zinc-blende GaP by DFT-r2SCAN -> mean atomic volume 20.3 Å³ per atom [measured: volume 20.24 Å³/atom (diffraction)]